Q: What cell volume V has been measured for BPO4 (tetragonal, ordered low-cristobalite superstructure, I-4, Z = 2, 293 K, powder X-ray diffraction with LaB6 standard)?
A: 125.3 Å³.

Task: give the experimental result for Cs2NaCrF6 (cubic elpasolite, Fm-3m, Z = 4, high-pressure form).
Answer: cell volume V 659.9 Å³

Q: What cell volume V has been measured for CeHg3 (Ni3Sn type, P63/mmc, Z = 2)?
A: 195.9 Å³.

Task: give the experimental result for BiIrSe (P213, 12 atoms per cell).
Answer: cell volume V 248.9 Å³

Q: What cell volume V has been measured for Rb2TeI6 (P4/mnc, Z = 2)?
A: 781.8 Å³.

Q: What cell volume V has been measured for CHF (P-1, 36 atoms per cell, 293 K, diffraction)?
A: 365.7 Å³.

Q: What cell volume V has been measured for NaCu2O2 (orthorhombic, Pnma, Z = 4, single crystal, 300 K, X-ray diffraction)?
A: 238 Å³.

Task: give the experimental result for GaPt3 (γ', AuCu3 type, Pm-3m, 4 atoms per cell).
Answer: cell volume V 58.95 Å³

Task: give the experimental result for La3IrBr3 (I4132, Z = 8, 293 K, diffraction).
Answer: cell volume V 1804 Å³

Task: give the experimental result for NaSmTiO4 (tetragonal, P4/nmm, 14 atoms per cell, X-ray diffraction).
Answer: cell volume V 178.9 Å³

Task: give the experimental result for Cs2LiAsO4 (Cmc21, 32 atoms per cell, diffraction).
Answer: cell volume V 598.1 Å³

Q: What cell volume V has been measured for Ba(ZnSn)2 (P4/nmm, 10 atoms per cell, powder X-ray diffraction)?
A: 255.2 Å³.

Task: give the experimental result for La3Te4 (Th3P4 type, I-43d, 28 atoms per cell).
Answer: cell volume V 890.6 Å³

Q: What cell volume V has been measured for RbNb2PSe10 (Pc, Z = 2, 293 K, diffraction)?
A: 751.2 Å³.

Q: What cell volume V has been measured for Sr4Mn3Ge3O15 (P63/m, Z = 2, 293 K, diffraction)?
A: 664.1 Å³.

Task: give the experimental result for Ta2AlC (P63/mmc, Z = 2, polycrystal, experiment).
Answer: cell volume V 113.7 Å³

Task: give the experimental result for SnIr (P63/mmc, 4 atoms per cell, diffraction).
Answer: cell volume V 76.22 Å³

Q: What cell volume V has been measured for TbSb (Fm-3m, 8 atoms per cell, powder)?
A: 234.9 Å³.

Task: give the experimental result for CaPtAs (tetragonal noncentrosymmetric CaPtAs type, I41md, 36 atoms per cell, x-ray diffraction).
Answer: cell volume V 763.5 Å³

Q: What cell volume V has been measured for C3H7O2N (P212121, 52 atoms per cell, 23 K, diffraction)?
A: 421.2 Å³.

Task: give the experimental result for ReH4NO4 (I41/a, Z = 4, 20 K, diffraction).
Answer: cell volume V 446.3 Å³

Task: give the experimental result for Sb2O3 (senarmontite, Fd-3m, Z = 16, single crystal, X-ray diffraction).
Answer: cell volume V 1387 Å³

Q: What cell volume V has been measured for YCo4B (P6/mmm, Z = 2, diffraction)?
A: 150.4 Å³.

Task: give the experimental result for SrCo2P2 (uncollapsed tetragonal ThCr2Si2-type, I4/mmm, 10 atoms per cell, 300 K, single crystal XRD).
Answer: cell volume V 167.2 Å³